First-principles data

crystal, symmetry, case, functional, remark, result, experiment
half-Heusler ScNiSb, No. 216, "Ag-on-Ni substitution (Ag_Ni), doped with 12.5% silver", PBE0, -, theoretical width of the largest electronic gap close to EF 0.226 eV; theoretical occupied-unoccupied gap 0.000 eV, undoped ScNiSb (F-43m): band gap = 0.38 eV (Arrhenius fit of resistivity)
CsAu3S2, P-3m1, -, DFT (r2SCAN), -, volume per atom 30.0 A^3/atom, volume = 28.11 Å³/atom (diffraction)
NaGaS2, No. 140, -, DFT (r2SCAN), -, theoretical minimum direct band gap 3.24 eV, -
CsZnSb, No. 187, -, r2SCAN+rVV10, -, volume per atom 35.5 A^3/atom, -
Cs2NiBi2, Cmcm, -, r2SCAN+rVV10, -, density ρ 6.49 g cm⁻³; energy above the convex hull of competing phases 97 meV/atom; cohesive energy Ec 2.65 eV per atom, -
Ni2F7, No. 139, -, DFT (r2SCAN), -, ΔHf -1.64 eV per atom, -
B1 RbCl, -, at 2 gigapascals, PBE+D3(BJ), -, volume per atom 33.1 A^3/atom, RbCl (Fm-3m) at ambient pressure: volume = 35.63 Å³/atom (diffraction)
Li2OsO4, I41md, -, DFT (r2SCAN), -, density ρ 6.85 g cm⁻³; energy above the convex hull of competing phases 44 meV/atom; cohesive energy Ec 4.83 eV per atom, -
ScVNi2H6, No. 38, -, PBEsol+DMFT at 600 K with a fixed double counting, -, "magnetic-ion character at the poorer band edge in DMFT, set to 0 if gapless or if a wide band determines the gap 0.0 %", -
galena (PbS), Fm-3m, -1.5% biaxial strain in the (111) plane, DFT (PBEsol), -, minimum optical phonon frequency ω_min at the Γ point (imaginary modes negative) 70.78 cm-1, -
Nd3GaO6, Cmc21, -, DFT (r2SCAN), 4f moments left out, magnetic moment 0.00 Bohr magnetons per atom, -
ScSn2SbO8, No. 3, -, DFT (r2SCAN), -, density ρ 6.27 g cm⁻³; energy above the convex hull of competing phases 18 meV/atom; cohesive energy Ec 5.18 eV per atom, -